First-principles data

## PdTiSi2 (100) surface in No. 31, 7.8 Å film
rSCAN results
computed band gap: 0.00 eV

## InSb-I, at 4 GPa
GGA-PBEsol results
remark: without LO-TO splitting
top optical phonon: 193 cm-1
experimental value: InSb (zinc blende, F-43m) at ambient pressure: highest zone-centre phonon 180 cm⁻¹ (Raman spectroscopy)

## AlIn2SbAs2 in No. 119, -3% biaxial strain in the (001) plane, other dimensions held
PBE+D3(BJ) results
remark: doubtful: the gap is so narrow that the bands may be crossed or inverted
computed smallest direct gap: 0.091 eV

## NiSi3P4 in I-42m, -4.5% biaxial strain in the (001) plane
PET-OMat-S+D3(BJ) (machine-learned potential) results
volume: 16.3 Å³/atom
experimental value: unstrained NiSi3P4 (I-42m): volume 17.22 Å³/atom (diffraction)

## FeGeF8 in C2/m
r2SCAN+U results
energy above competing phases: 30 meV/atom

## VNaN2 in No. 129
r²SCAN results
density: 3.35 g/cm³
cohesive energy: 4.74 eV/atom

## WNiSr2O6 in No. 87
GGA-PBE results
density: 6.83 g/cm³
energy above competing phases: 31 meV/atom
cohesive energy: 5.83 eV/atom
experimental value: WNiSr2O6 (tetragonal double perovskite, I4/m): density 6.97 g/cm³ (powder, nanostructure, 292 K, X-ray density, nanocrystalline, 49 nm crystallites, XRD Rietveld refinement)

## wurtzite InP in No. 186
GGA-PBE results
shear modulus (Hill average): 31.07 GPa
Young's modulus (Hill average): 79.41 GPa
energy relative to the zinc blende structure: 6.03 meV/atom
experimental value: InP (F-43m): shear modulus 34.3 GPa (isotropic average of measured elastic constants), Young's modulus 89 GPa